DFT results

a-Hf₃₃.₃₃O₆₆.₆₇ (at.%), Cᵢ, site-averaged, E_F at VBM, referenced to graphite
functional: r2SCAN
remark: the same calculation in HSE06 failed its lab check; a learned potential made the glass
formation energy (charge -2): 10.16 eV
formation energy (charge -3): 13.72 eV
formation energy (charge -4): 16.60 eV

hexagonal BaHgO₂ (P6₃22, #182)
functional: r2SCAN
energy above hull: 48 meV/atom
cohesive energy: 3.78 eV/atom
density: 7.25 g/cm³
formation energy with spin-orbit coupling: -1.743 eV/atom

tetragonal GePd₄Si (P4/mmm, #123)
functional: HISS
density of states within about 0.2 eV of the Fermi level: 0.217 states/eV per atom

tetragonal B₁₈Ba₂Sr(0 0 1) slab (P4/mmm, #123), outermost layer B, subsurface 4 B, B, Ba, B, 4 B, B and Sr
functional: r2SCAN
work function: 4.20 eV

HfW₂(111)/CaMg₂Sb₂(0001)
functional: r2SCAN+rVV10
remark: this method failed a lab check: work of separation
work of separation: 2.68 J/m²

Ti4RhPd (P4/mmm), -3% biaxial strain in the (001) plane, other dimensions held
functional: PET-OMat-S (machine-learned potential)
energy relative to the unstrained cell: 31.69 meV/atom
mean in-plane stress, positive in tension: -11.49 GPa

CaHfPb2O6 (P4mm)
functional: r2SCAN
volume: 14.6 Å³ per atom

β-B₆O
functional: r2SCAN
mean Bader charge (B): 0.28 e
mean Bader charge (O): -1.65 e

trigonal PtRh₂Sr₆ (P3̄1m, #162)
functional: r2SCAN
mean Bader charge (Sr): 1.14 e
mean Bader charge (Rh): -2.28 e
mean Bader charge (Pt): -2.28 e

hexagonal B₄HfTi (P6/mmm, #191)
functional: r2SCAN
density: 8.106 g/cm³
mean distance to the nearest neighbour: 2.002 Å
lattice constant a: 3.083 Å
lattice constant c: 6.709 Å
mean distance from the Ti site to its 12 nearest neighbours: 2.391 Å

monoclinic Cu₂RhSSe₂ (C2/m, #12)
functional: r2SCAN
interband ε2 (0.5 eV): 28
interband ε2 (0.75 eV): 16
interband ε2 (1 eV): 19
interband ε2 (1.25 eV): 23
interband ε2 (1.5 eV): 18
interband ε2 (2 eV): 13

CsAuI2Br (I4/mmm)
functional: r2SCAN+rVV10 shifted to the HSE06 gap
onset of direct absorption at 10 per μm: 0.85 eV
efficiency of an ideal solar cell 0.5 μm thick by direct absorption: 24.3 %

D024 HfPd₃ (P6₃/mmc, #194)
functional: MS2
formation energy: -0.89 eV per atom
experiment: formation enthalpy -354 kJ/mol

triclinic C₁₀H₉N₃OS (P1̄, #2)
functional: r2SCAN+rVV10
elastic constant (C24): -0.7 GPa
elastic constant (C25): 1.7 GPa
elastic constant (C26): 0.4 GPa
elastic constant (C34): 4.2 GPa
elastic constant (C35): -6.1 GPa
elastic constant (C36): 1.8 GPa

rhombohedral GaLaO₃ (R3̄c, #167)
functional: PBEsol
volume: 11.7 Å³ per atom
experiment: volume 11.91 Å³/atom (diffraction)

MgAgSb (F-43m), 121Sb Mössbauer spectrum
functional: r2SCAN+rVV10
isomer shift against InSb (Sb): 0.77 mm/s
quadrupole coupling (Sb): 0.00 mm/s

rhombohedral AcNaPo₂ (R3̄m, #166), at T = 300 K
functional: r2SCAN+rVV10
frequency below which heat is carried (50%): 33 cm-1
frequency below which heat is carried (90%): 71 cm-1

orthorhombic GaInP₂S₈ (P222, #16)
functional: HSE06
theoretical band gap: 3.64 eV

CdZnTe2 (Pmn21)
functional: PBEsol
lowest optical phonon at the zone centre (negative if imaginary): 27.54 cm⁻¹
mean lattice thermal conductivity at 300 K: 4.565 W/(m K)
mean lattice thermal conductivity at 300 K with a single isotope of each element: 4.644 W/(m K)
experiment: Cd0.5Zn0.5Te (alloy, F-43m): thermal conductivity 2.473 W/(m K) (295 K, photopyroelectric diffusivity and effusivity)

monoclinic S₃SeSn₄ (Pm, #6)
functional: HSE06 with spin–orbit coupling
undoped Seebeck coefficient with scattering by density of states (600 K): -548 μV/K
undoped Seebeck coefficient with scattering by density of states (900 K): -301 μV/K

orthorhombic GeNb₁₂Sn₃ (Pmmm, #47)
functional: r2SCAN
states at the Fermi level: 1.37 per eV per atom

hexagonal SSeSn (P6₃mc, #186)
functional: HSE06+D3(BJ)
lowest optical phonon at the zone centre (negative if imaginary): 31.06 cm⁻¹

CaNb2Pt2 (Fmmm)
functional: r2SCAN
bulk modulus: 131 GPa

orthorhombic C₄CrSc₃ (Immm, #71), spin polarization neglected
functional: r2SCAN
theoretical band gap: 0.00 eV

tetragonal AgCd₂InS₄ (I4̄2m, #121)
functional: r2SCAN+rVV10
highest mode slope: 5.8 cm-1/GPa
highest mode Gruneisen parameter: 1.14
least Gruneisen parameter of modes from 50 cm-1: -1.1
bulk modulus: 63 GPa

tetragonal Cd₂OSe (I4̄2d, #122), Co_Cd
functional: r2SCAN with HSE06 band edges
unpaired electrons (charge +1): 4
unpaired electrons (charge 0): 3

RaB6 (Pm-3m)
functional: r2SCAN
bulk modulus: 146 GPa

tetragonal Br₂O₆Sb₄Sr (I4/mmm, #139), +0.75% equibiaxial strain in (001)
functional: rVV10
volume: 18.7 Å³ per atom

rhombohedral Al₂CaO₇Sb₂ (R32, #155), hole-type charge carriers
functional: HSE06 with spin–orbit coupling
Seebeck coefficient at 300 K (doping 1e+18 per cm³): 576 μV/K
Seebeck coefficient at 300 K (doping 1e+19 per cm³): 379 μV/K
Seebeck coefficient at 300 K (doping 1e+20 per cm³): 192 μV/K
Seebeck coefficient at 300 K (doping 1e+21 per cm³): 66 μV/K

trigonal Ga₃InP₄ (P3m1, #156), -3.6% equibiaxial strain in (101̄0)
functional: r2SCAN
remark: doubtful
mean electronic relative permittivity: 9.181
long-wavelength refractive index (mean over directions): 3.030

Pd6B (C2/c)
functional: PBEsol+DMFT at 600 K with a fixed double counting
magnetic ions' share of the states at the poorer edge of the gap by DMFT, taken as 0 if there is no gap or a wide band sets it: 0.00 %

monoclinic C₇H₆P₂ (P2₁, #4)
functional: LDA
mean electron effective mass: 2.64 electron masses